First-principles data

Task: estimate the DFT-r2SCAN result for D022 TaAl3 (I4/mmm).
Answer: bulk modulus 143 GPa

As measured, TaS2 (P63/mmc) has a plasma energy of 2.98 eV (single crystal, in the basal plane, in-plane reflectivity).
Q: What does r2SCAN, from the optical spectrum give for 6R-TaS<sub>2</sub>?
A: The plasma energy of the free electrons is 3.54 eV.

Task: estimate the DFT-r2SCAN result for SnAg<sub>2</sub>BaAs (I4mm, no. 107).
Answer: phonon-limited resistivity at 300 K 36.4 μΩ cm

Task: estimate the DFT-r2SCAN result for Ag<sub>4</sub>PO<sub>4</sub>I (P2<sub>1</sub>/m, no. 11).
Answer: formation energy -1.05 eV/atom

Q: What does Boltzmann equation in PET-MAD, on a structure that the potential relaxed and DFT didn't give for BiSrCsO<sub>3</sub> (P3, no. 143) (temperature: 300)?
A: The share of the lattice thermal conductivity that is tunnelling between modes at 300 K by the Boltzmann equation in a learned potential is 16 %, the share of the heat-carrying phonons' scattering that is by four-phonon collisions at 300 K by the Boltzmann equation in a learned potential is 10 % and the free path beyond which half of the heat is carried at 300 K by the Boltzmann equation in a learned potential is 18.5 nm.

Q: What does optB88-vdW give for an ultrathin sheet of Pt<sub>2</sub>SnS<sub>6</sub> (P-31m, no. 162) (layer count 2)?
A: The cleavage energy is 0.35 J/m2.

Q: What does PET-OMAD-S (machine-learned potential) give for Pt<sub>2</sub>ZrSi<sub>2</sub> (I4/mmm, no. 139)?
A: The bulk modulus is 187 GPa.

In experiments on unstrained C (graphite, P63/mmc), the shear modulus is 9.7 GPa (polycrystal, 298 K, isotropic graphite, extrapolated to zero porosity), the Young's modulus is 1000 GPa (single crystal, whisker, tensile modulus along whisker axis), the C11 is 1060 GPa (298 K, highly ordered pyrolytic graphite, in air), the C12 is 180 GPa (single crystal, 293 K), the C13 is 15 GPa (298 K, highly ordered pyrolytic graphite, in air) and the C33 is 35 GPa (polycrystal, HOPG, ultrasonic).
Q: What does rev-vdW-DF2 give for graphite (C) (P6<sub>3</sub>/mmc, no. 194) (biaxial ε<sub>∥</sub> = +1%, (0001) plane)?
A: The shear modulus (Hill average) is 120.4 GPa, the Young's modulus (Hill average) is 283.4 GPa, the elastic constant C11 is 998.4 GPa, the elastic constant C12 is 147.3 GPa, the elastic constant C13 is -9.91 GPa and the elastic constant C33 is 41.94 GPa.

Task: estimate the DFT-PBEsol result for AlB<sub>2</sub>N<sub>2</sub>P (I-4m2, no. 119) (biaxial ε<sub>∥</sub> = -1.2%, (001) plane).
Answer: hole mass (harmonic mean over directions) 0.355 m_e, shear modulus (Hill average) 169.1 GPa, Young's modulus (Hill average) 407.5 GPa, elastic constant C11 497.0 GPa and elastic constant C12 39.30 GPa

Q: What does the Bethe-Salpeter equation (on r2SCAN's bands) give for NaKO (P4/nmm, no. 129)?
A: The binding energy of the lowest singlet exciton by the Bethe-Salpeter equation is 0.650 eV, the height of the first bright exciton above the lowest singlet is 0.000 meV, the total oscillator strength of the first bright exciton is 2.50 per nm³ and the height of the lowest singlet exciton above the lowest triplet is 111.3 meV.

Q: What does r2SCAN+rVV10 give for SnTh<sub>2</sub>Te (Fm-3m, no. 225)?
A: The width of the hyperbolic range of photon energy is 0.00 eV, the chroma C* is 5, the lightness L* is 80, the redness a* is -5, the yellowness b* is 1 and the least plasma energy over polarisations is 3.49 eV.

In the lab, HfPbO3 (Pbam) shows a volume of 14.12 Å³/atom (diffraction).
Q: What does DFT-PBE give for HfPbO<sub>3</sub> (Pna2<sub>1</sub>, no. 33)?
A: The volume is 14.4 Å³/atom.